First-principles data

K2PdBr4 (P4/mmm), +1% axial strain in the [001] direction | SevenNet-l3i5 (machine-learned potential) | energy relative to the unstrained cell 0.187 meV/atom | uniaxial stress, positive in tension 0.164 GPa
GaBPSb (P3m1) | PBEsol | transverse speed of sound in a polycrystal 3.579 km/s | elastic Debye temperature 441.9 K
LiNbO3-type LiReO3 | PBE | density 7.80 g/cm³ | energy above competing phases 118 meV/atom | cohesive energy 5.48 eV/atom | states at Fermi level 0.50 per eV per atom
NaSrP (P-62m) | PBEsol (remark: doubtful) | static dielectric constant 17.9
LuCd2 (P6/mmm) | anisotropic Eliashberg theory in PBEsol | superconducting temperature by anisotropic Eliashberg theory 0.3 K
H30Si14C6O25 (P1) | an optimally tuned hybrid (PBE-based) | calculated excess of the least direct gap over the band gap, by the optimally tuned hybrid 0.02 eV | tuned share of exact exchange at short range 38.7 % | spread of the Wannier function that it's tuned on 1.38 Å²
Cs2TeAt6 (Fm-3m) | r²SCAN+rVV10 | density 6.43 g/cm³ | energy above competing phases -42 meV/atom
Au3Cd (I4/mmm), element: Au | r2SCAN | mean screening shift of Au 4f7/2 0.08 eV
Li2ZrN2 (P-3m1), start: r²SCAN | GW (G₀W₀@r²SCAN) | calculated band gap 2.92 eV
TlSbSe2 (R3m) | r2SCAN | calculated least direct gap 0.41 eV [experiment: TlSbSe2 (monoclinic, P21): band gap 0.82 eV (single crystal)]
CsLuS2 (R-3m) | r2SCAN | electronic permittivity 4.70 | lowest optical vibration 56 cm⁻¹ | top vibration frequency 291 cm⁻¹
RbFeO2 (Fd-3m) | r2SCAN | formation energy -1.71 eV/atom
alpha-LiGaO2, (11-20) surface plane, 4.4-Å-thick slab | SevenNet-0 (machine-learned potential) | surface energy 1.46 J/m2
4H-ZnS, P63mc configuration 1 prior to optimization | SevenNet-l3i5+D3(BJ) (machine-learned potential) | shear modulus (Hill average) 29.18 GPa | Young's modulus (Hill average) 77.63 GPa | elastic constant C11 117.6 GPa | elastic constant C12 62.06 GPa | elastic constant C13 47.66 GPa | elastic constant C33 135.2 GPa [experiment: ZnS (phase not stated): Young's modulus 74.5 GPa (CVD); ZnS (β, F-43m): shear modulus 31.2 GPa]
CaTiOF4 (Pc) | r2SCAN | formation energy -3.85 eV/atom
MoSiC2 (P63mc) | PBEsol | bulk modulus 224 GPa
La4IrBr5 (C2/m) | r²SCAN+rVV10 (remark: the magnetic order is undecided) | largest atomic moment 0.11 μB | magnetisation 0.05 T | size of the spin polarisation at Fermi level 25 %
Mg2Si (Fm-3m), -0.75% biaxial strain in the (001) plane | PBEsol+D3(BJ) | volume 20.5 Å³/atom [experiment: unstrained Mg2Si (Fm-3m): volume 21.34 Å³/atom (diffraction)]
MgInP3O9 (P-6c2) | r2SCAN | density 3.27 g/cm³ | energy above competing phases 63 meV/atom | cohesive energy 5.19 eV/atom
AgHF2 (R-3m), cell parameters taken from NaHF2 | HSE06@PBE | calculated band gap 3.27 eV
MnCoNiSb (F-43m) | PBE | largest atomic moment 3.42 μB | magnetisation 0.97 T | size of the spin polarisation at Fermi level 48 % | lead of parallel spins over the best other order 18 meV per magnetic atom
TaMo2 (I4/mmm) | r2SCAN | volume 16.3 Å³/atom
Na2LiNbO4 (P2/c) | r2SCAN | density 3.96 g/cm³ | energy above competing phases 8 meV/atom | cohesive energy 5.18 eV/atom
Na3AlS3 (C2) | r²SCAN+rVV10 | density 2.05 g/cm³ | energy above competing phases 33 meV/atom | cohesive energy 3.71 eV/atom